First-principles data

When Sc3SiN (space group P4/mbm, #127) is calculated with r²SCAN, the minimum Sc–N interatomic distance is 2.19 Å and the minimum Sc–Si interatomic distance is 2.81 Å. When Ca2CuIrN2 (space group Pmmm, #47) is calculated with r²SCAN, the C_abs/V of a small sphere in water (400–700 nm) is 22 μm²/μm³ and the C_abs/V of a small sphere in water (700–1350 nm) is 5.8 μm²/μm³. We ran r²SCAN+U on YMnAlO5 (space group Pbam) (at 300 K) and found that its cubic anharmonicity of the forces at classical thermal amplitudes as a percentage of the harmonic term is 13, its 100 × τ_4ph⁻¹/τ_total⁻¹ for heat-carrying modes is 3 and its coherence contribution to lattice thermal conductivity in percent is 4. When N_Ga in ordered Ga0.25Al0.75N (space group Pmn21, #31) is calculated with HSE06, the (+/2+) defect level above the top of the valence band is 1.13 eV, the (+/2+) defect level below the bottom of the conduction band is 3.84 eV, the (0/+) defect level above the top of the valence band is 2.22 eV, the (0/+) defect level below the bottom of the conduction band is 2.74 eV, the (−/0) defect level above the top of the valence band is 2.54 eV and the (−/0) defect level below the bottom of the conduction band is 2.43 eV. We ran r²SCAN on Lu4Hf3O12 (space group P-1, #2) and found that its elastic tensor component C45 is -3.5 GPa, its elastic tensor component C46 is 2.1 GPa and its elastic tensor component C56 is 5.7 GPa. When CeRu2As2 (space group I4/mmm, #139) is calculated with PBEsol+SOC, the magnetic moment per atom is 0.09 μ_B/atom. Measurements on it find a saturation moment per atom of 0.234 μB (powder, in a saturating field, along c, 2 K, high-field magnetisation along the easy axis). We ran r²SCAN on MoCu4 (space group I4/mmm, #139) and found that its intrinsic resistivity at 300 K is 7.8 μΩ cm. When Na3Sn2ClF6 (space group R-3c) (on the r2SCAN structure) is calculated with HISS, the theoretical E_gap is 4.62 eV. When Na3Sn2ClF6 (R-3c) is measured, the band gap is 3.88 eV (UV-vis-NIR diffuse reflectance). We ran r²SCAN+U on Ca4FeO5 (space group C2/m, #12) and found that its root-mean-square displacement of oxygen atoms along a at 298 K is 0.077 Å, its rms displacement of O along the b axis at 298 K is 0.085 Å and its rms thermal displacement of O atoms parallel to c at 298 K is 0.077 Å. We ran r²SCAN + SOC on MoCoP (space group P-62m, #189) and found that its orbital magnetic moment of cobalt with spins along c is 0.007 μB. When ScCoSi (space group P4/nmm, #129) (at the lattice parameters of LuCoSi) is calculated with PET-OMat-S (machine-learned potential), the lowest zone-center optical phonon frequency (negative if imaginary) is 158.8 cm^-1. When LaIrP (space group I41md, #109) is calculated with r²SCAN, the max. phonon frequency is 334 cm^-1, the centroid of the phonon DOS is 152 cm^-1, the Debye temperature from the first moment of the phonon density of states is 292 K, the largest gap in the phonon spectrum is 79 cm^-1, the zero-point energy is 28.4 meV/atom and the constant-volume specific heat (Cv, 298 K) is 0.195 J g⁻¹ K⁻¹.